{"formula": "KOsF₆", "sg": "R3̄m", "experiment": "KOsF6 (R-3): volume 15.14 Å³/atom (diffraction)", "xc": "HSE", "cell volume per atom [Å³/atom]": 16.3}